Ca5Al4 (space group C2/m) / r2SCAN (remark: metallic, and in good metals electrons carry most of the heat) / B/G 1.68 / vl 5.59 km s⁻¹ / S-wave velocity VS 3.22 km s⁻¹ / vm 3.58 km s⁻¹ / θ_Debye 345 K / minimum lattice thermal conductivity 0.70 W/mK
sodium nitrite (NaNO2) (space group Imm2) / PBE+D3 / G (polycrystalline average) 11.9 GPa / tensile modulus (isotropic) 31.4 GPa / isotropic transverse contraction ratio 0.314 / elastic modulus C11 33.8 GPa / elastic modulus C12 21.9 GPa / elastic modulus C13 11.5 GPa
La6AuN (space group R-3) / r2SCAN / average net Bader charge per La atom 0.63 e / average net Bader charge per Au atom -1.89 e / average net Bader charge per N atom -1.89 e
SrIr3Cu2 (space group P6/mmm) / r2SCAN / average iridium spin moment with its induced spin polarisation included 0.42 μB
Ba3Au2In7 (space group R-3m), point defect Ga_Au, 16.7% Ga / MS-B86bl / density of states within about 0.4 eV of the Fermi energy 0.450 states/eV per atom
Ba2Sr2Fe4O11 (space group Cmmm) / r²SCAN+U / Ba 5d PDOS at EF (states/eV/Ba atom) 0.002 / Sr 4d PDOS at EF (states/eV/Sr atom) 0.004 / Fe 3d PDOS at EF (states/eV/Fe atom) 0.11 / O 2p PDOS at EF (states/eV/O atom) 0.11
NiCo5S8 (space group F-43m), at 600 K / r2SCAN / wavenumber below which vibrational modes carry 50% of the heat current 76 1/cm / wavenumber below which vibrational modes carry 90% of the heat current 179 1/cm
MgNiGe2 (space group P4/nmm) / r2SCAN / interband ε2 at 3 eV 17 / interband ε2 at 5 eV 10
amorphous Ge32Sb13Ga6Se49 / r²SCAN+D3 (remark: a learned potential made the glass) / ΔEf -0.173 eV atom⁻¹
RuRh4Pt4 (space group I4/mmm) / r2SCAN / density of states at the Fermi energy including spin-orbit interaction 1.33 per eV per atom / binding energy per atom relative to free atoms (SOC included) 5.33 eV atom⁻¹
Y2AlGe3 (space group Pnma), neutral point defect V_Al, Al-rich / r2SCAN / formation enthalpy 0.64 eV
AlB2-type holmium diboride / r2SCAN / volume per atom 11.9 Å3/atom; vs measured: volume 11.85 Å³/atom (diffraction)
Rb2Ga2Te3 (space group C2/m) / r²SCAN+rVV10 / average net Bader charge per Rb atom 0.78 e / average net Bader charge per Ga atom 0.53 e / average net Bader charge per Te atom -0.87 e
Sc3Se2O2 (space group C2/m) / PBEsol / elastic Debye temperature θD 354.2 K
La8P3Se5 (space group R-3m), neutral P-on-Se antisite (site 3 of 3), 32-atom cell, from the pure elements / optB88-vdW (remark: doubtful: it includes the strain energy of another functional's geometry) / formation enthalpy 0.96 eV
(100)-oriented SrRhZn surface (space group P4/nmm), 4.5 Å film / r2SCAN / workfunction 2.92 eV
HgB4O7 (space group Pmn21) / r2SCAN / shortest B–O distance 1.42 Å / shortest Hg–O distance 2.40 Å
MnAu4Ga (space group P-1) / r2SCAN / Mn 3d PDOS at EF (states/eV/Mn atom) 0.29 / Au 5d PDOS at EF (states/eV/Au atom) 0.078 / Ga 4s PDOS at EF (states/eV/Ga atom) 0.14 / Ga 4p PDOS at EF (states/eV/Ga atom) 0.34
ordered In0.75Ga0.25P (space group P-43m), vanadium substitutional on gallium / HSE06 / charge-state transition level (0/−) referenced to the VBM 1.49 eV / charge-state transition level (0/−) under the CBM 0.08 eV
In0.4375Ga0.5625P/Ge on GaAs(110) / HSE06 + SOC (remark: this method failed a lab check: barrier for electrons) / ΔEc (Ge relative to In0.4375Ga0.5625P) -0.228 eV
GeO2, Zn migration by the interstitial mechanism, α-quartz, charge +2 / r2SCAN (remark: this method missed its lab check) / migration energy Em parallel to [0 0 1] 0.20 eV
Mg2Si5N8 (space group Cc) / r2SCAN / calculated Eg^dir 3.94 eV
Ca5Au4Zn (space group P4/mmm) / r2SCAN / average volume of calcium atoms by Bader partitioning 14.1 Å^3 / average volume of gold atoms by Bader partitioning 33.5 Å^3 / average volume of zinc atoms by Bader partitioning 31.7 Å^3
BiAlS3 (space group Ama2) / r²SCAN+rVV10 / EFG Vzz (Bi) -3.21 ×10²¹ V/m² / asymmetry parameter of the electric field gradient at Bi 0.53 / absolute value of eQV_zz/h at the bismuth nucleus 32.7 MHz / highest Bi NQR frequency 5.33 MHz / EFG Vzz (Al) -2.14 ×10²¹ V/m² / asymmetry parameter of the electric field gradient at Al 0.64
paraguanajuatite (bismuth(III) selenide), point defect Bi_i / HSE06 (remark: further charges may be stable) / charge-state transition level (3+/2+) referenced to the VBM 0.78 eV / charge-state transition level (3+/2+) under the CBM 0.01 eV / charge-state transition level (2+/+) referenced to the VBM 0.79 eV / charge-state transition level (2+/+) under the CBM 0.00 eV / charge-state transition level (+/0) referenced to the VBM 0.79 eV / charge-state transition level (+/0) under the CBM 0.00 eV
LaGaO3 (space group Imma) / r2SCAN / volume per atom 11.8 Å3/atom; vs measured: LaGaO3 (Pnma): volume 11.78 Å³/atom (diffraction)
C4H14Cl2N2OV (space group C2/c) / r²SCAN+rVV10 / energy above the hull (EAH) 117 meV/atom / energy of cohesion 4.01 eV atom⁻¹ / ρ_calc 1.63 g cm⁻³
LaMg2Ga6 (space group P6/mmm) / r2SCAN / ρ × λ (worst axis) 34.3 ×10⁻¹⁶ Ω m²
YCoSn3 (space group I4mm) / r2SCAN / CIELAB lightness L* 79 / CIELAB a* 0.00 / CIE 1976 b* coordinate 4 / C* value in CIELAB color space 4
CuAg8 (space group Immm) / r2SCAN / volume per atom 16.7 Å3/atom
Ba2PtZn3Ge4 (space group P-4m2) / r2SCAN / calculated band-gap energy 0.00 eV
AgC3O5N5 (space group P2_1/c) / r2SCAN / C46 4.4 GPa